Simulation summary

H2 O8 S2 Zn1 [P21/c] was studied in r2SCAN meta-GGA (remark: without LO-TO splitting), where its highest zone-center phonon equals 3254 cm-1.
Within PET-OMAD-S+D3(BJ) (machine-learned potential), Cd2 Hg2 Se3 Te1 [Pm] (+1.5% biaxial strain in the (100) plane, other dimensions held) (remark: without LO-TO splitting) is found to have a highest zone-center phonon of 188 cm-1.
Within r2SCAN meta-GGA, CdIn2PbO6 [R-3] (remark: without LO-TO splitting) is found to have a highest zone-center phonon of 598 cm-1.
Within DFT-LDA, Pt1 Rh3 [Cmmm] (remark: without LO-TO splitting) is found to have a highest zone-center phonon of 245 cm-1.
Within GGA-PBEsol, Ca2 Se3 Sn1 [P-3m1] (remark: without LO-TO splitting) is found to have a highest zone-center phonon of 246 cm-1.
Within SevenNet-l3i5 (machine-learned potential), Al4 Co1 Ge2 La1 [R-3m] (remark: without LO-TO splitting) is found to have a highest zone-center phonon of 305 cm-1.
Within BEEF-vdW, tetragonal BiOBr (remark: without LO-TO splitting) is found to have a highest zone-center phonon of 451 cm-1.
Al2 As1 Ga1 N2 [P3m1] was studied in GGA-PBEsol (remark: without LO-TO splitting), where its highest zone-center phonon equals 621 cm-1.
Within GGA-PBEsol, Ti4TaWAl6 [C2/m] (remark: without LO-TO splitting) is found to have a highest zone-center phonon of 342 cm-1.
BaWO4 [P21/m] was studied in r2SCAN meta-GGA (remark: has imaginary modes; without LO-TO splitting), where its highest zone-center phonon equals 904 cm-1. As measured, BaWO4 (scheelite, I41/a) has a highest zone-centre phonon of 926 cm⁻¹ (single crystal, 300 K, Raman scattering).
Within GGA-PBEsol, In2SnP [P63/mmc] (remark: without LO-TO splitting) is found to have a highest zone-center phonon of 194 cm-1.
Within rVV10, Bi2 Ge2 S1 Te4 [R3m] (remark: without LO-TO splitting) is found to have a highest zone-center phonon of 188 cm-1.
Within GFN1-xTB (tight binding), W8Hg [I4/mmm] (+3.6% uniaxial strain along [001]) (remark: without LO-TO splitting) is found to have a highest zone-center phonon of 202 cm-1.
Co2 Hf2 Mo1 Ta1 [Fmm2] was studied in GGA-PBEsol (remark: without LO-TO splitting), where its highest zone-center phonon equals 283 cm-1.
Within r2SCAN+U, Al1 Co1 Cu1 O4 [P4122] (remark: without LO-TO splitting) is found to have a highest zone-center phonon of 707 cm-1.
Co2 Fe1 Ni2 Pt5 [P2/m] was studied in EAM (force field) (remark: without LO-TO splitting), where its highest zone-center phonon equals 244 cm-1.